DFT results

Compound & Symmetry & System & Functional & Average volume per atom [Å³/atom] & experiment \\
\hline
CuSbBr & R$\bar{3}$m & - & r2SCAN+rVV10 & 26.4 & - \\
Na$_{2}$Bi$_{2}$SO$_{3}$ & Imm2 & - & MACE-MPA-0 (machine-learned potential) & 20.1 & - \\
MgNi2 & Fd-3m & - & DFT (r2SCAN) & 12.8 & MgNi2 (P63/mmc): volume = 13.29 Å³/atom (diffraction) \\
germanium disulfide-II & - & - & DFT (LDA) & 22.0 & volume = 22.88 Å³/atom (diffraction) \\
KTiO$_{2}$ & R$\bar{3}$m & - & r2SCAN+rVV10 & 12.4 & - \\
KCrNbF6 & I-4m2 & - & r2SCAN+U & 16.1 & - \\
Cs2GeI2Cl2 & Fmm2 & - & HSEsol & 39.3 & - \\
CuZnN & F$\bar{4}$3m & - & WC & 10.8 & - \\
Mg5SnO6 & Cmmm & at 5 GPa & DFT (r2SCAN) & 10.5 & - \\
β-cristobalite SiO2 & I-42d & -4.5% biaxial strain in the (110) plane & optB88-vdW & 13.3 & unstrained SiO2 (P3221): volume = 13.03 Å³/atom (diffraction) \\
rhombohedral MnCdLi₂F₆ & R3, rhombohedral & - & r2SCAN+U & 11.3 & - \\
GdCoGa2 & Cmmm & - & DFT (r2SCAN) & 18.1 & - \\
Ba$_{3}$RhO & Pnma & - & r2SCAN+rVV10 & 27.8 & - \\
W9O25Cl4 & P2 & - & DFT (r2SCAN) & 22.0 & - \\
CsCl-type TaMo & - & - & DFT (r2SCAN) & 16.6 & - \\
Pb$_{2}$HgTe$_{3}$ & P$\bar{3}$m1 & - & PET-OMAD-S (machine-learned potential) & 31.2 & - \\